First-principles data

orthorhombic HgCd₂Se₂S (Cmc2₁, no. 36) | HSE06 + SOC | intrinsic S at 600 K -755 uV/K | intrinsic S at 900 K -498 uV/K
monoclinic Mg₃MnS₄ (P2/c, no. 13), T = 600 K | r2SCAN | phonon thermal conductivity along the a axis 2.9 W m⁻¹ K⁻¹ | lattice contribution to the b-axis thermal conductivity 2.9 W m⁻¹ K⁻¹ | lattice thermal conductivity along the c axis 2.9 W m⁻¹ K⁻¹
tetragonal Sr₂Ag₂NiO₂Se₂ (I4/mmm, no. 139) | r2SCAN | energy above the hull (EAH) 22 meV atom⁻¹ | cohesive energy E_c 4.24 eV per atom | volumetric mass density 6.52 g/cm3
monoclinic P₄Se₃ (tetraphosphorus triselenide) (P2₁/m, no. 11) | Boltzmann transport at a constant relaxation time (r2SCAN's bands fitted to HSE06's, with spin-orbit coupling) | maximum n-type power factor at 600 K (τ = 10 fs) 22.6 μW/(cm K²) | maximum n-type power factor along the best axis at 600 K (τ = 10 fs) 28.3 μW/(cm K²) | maximum p-type power factor at 600 K (τ = 10 fs) 27.8 μW/(cm K²) | peak thermoelectric power factor (PF) for holes along the most favourable axis at 600 K with a constant relaxation time of 10 fs 43.8 μW/(cm K²) | conductivity effective mass m*_c at 600 K for an electron concentration of 10²¹ cm⁻³ 1.92 m_0 | S (n-type, 10²¹ cm⁻³, 600 K, constant τ) -116 uV/K
orthorhombic YMnGe (Pnma, no. 62) | r2SCAN | lightness (L*) 74 | a* coordinate in CIELAB color space -1 | CIE b* 4 | CIE 1976 a,b chroma 4
triclinic C₂₀H₁₀N₂ (P1̄, no. 2), at 1.5 GPa | PET-OMAD-S+D3(BJ) (machine-learned potential) | V/N 8.8 Å³ per atom; vs experimental value: C20H10N2 (P-1) at ambient pressure: volume 10.24 Å³/atom (100 K, diffraction)
GaAl3Sb4 (P-43m), Al on Ga's site, in the growth that favours it most | r2SCAN+rVV10 with HSE06 band edges | defect formation energy of the 0 charge state for E_F at the valence band edge 0.00 eV
TiCuGa2 (Cmcm), on the lattice of ScCuGa2 | r2SCAN+SOC | electronic DOS in a window of about ±0.2 eV centered on the Fermi energy 0.646 states/eV per atom
rhombohedral AcCr₄Se₈ (R3̄m, no. 166) | r2SCAN+rVV10 | electronic density of states at the Fermi level N(E_F) 0.29 per eV per atom
orthorhombic ZrIn₂ (Fddd, no. 70) | OFR2 | V/N 22.6 Å³ per atom
monoclinic VMoO₅ (vanadyl molybdate) (Cm, no. 8) | r2SCAN+U | energy above the hull (EAH) 64 meV atom⁻¹ | volumetric mass density 4.44 g/cm3
Bi(0001) contact to single-layer PdSe₂ | r2SCAN+rVV10 with HSE06 band edges (remark: this method failed a lab check: a barrier's change between two contacts, against spectra) | electron Schottky barrier 0.727 eV | hole Schottky barrier 1.518 eV
Ba₂ZnN₂(110) covered by Al(111), coincidence cell 4 | r2SCAN+rVV10 (remark: this method failed a lab check: work of separation) | interfacial work of separation 1.29 J/m^2
monoclinic MnGa (C2/m, no. 12) | r2SCAN | elastic stiffness constant C11 171 GPa | elastic stiffness constant C12 44.2 GPa | elastic stiffness constant C13 35.8 GPa | elastic stiffness constant C22 169 GPa | elastic stiffness constant C23 74.2 GPa | elastic stiffness constant C33 192 GPa
orthorhombic InNbTeO₅(TeO₃) (Pca2₁, no. 29), T = 300 K | r2SCAN | percentage ratio of third-order to harmonic forces under classical thermal sampling 14 | 100 × τ_4ph⁻¹/τ_total⁻¹ for heat-carrying modes 19 | wave-like tunneling share of κ_L in percent 39
antiperovskite Rb3AuO (Pm-3m) | r2SCAN+rVV10 | V_zz at the Rb nucleus -19.9 ×10²¹ V/m² | η_Q(Rb) 0.00 | absolute value of the nuclear quadrupole coupling constant of rubidium 64.4 MHz | highest NQR transition frequency for Rb 32.2 MHz | V_zz at the Au nucleus 0.00 ×10²¹ V/m² | V_zz at the O nucleus 0.00 ×10²¹ V/m²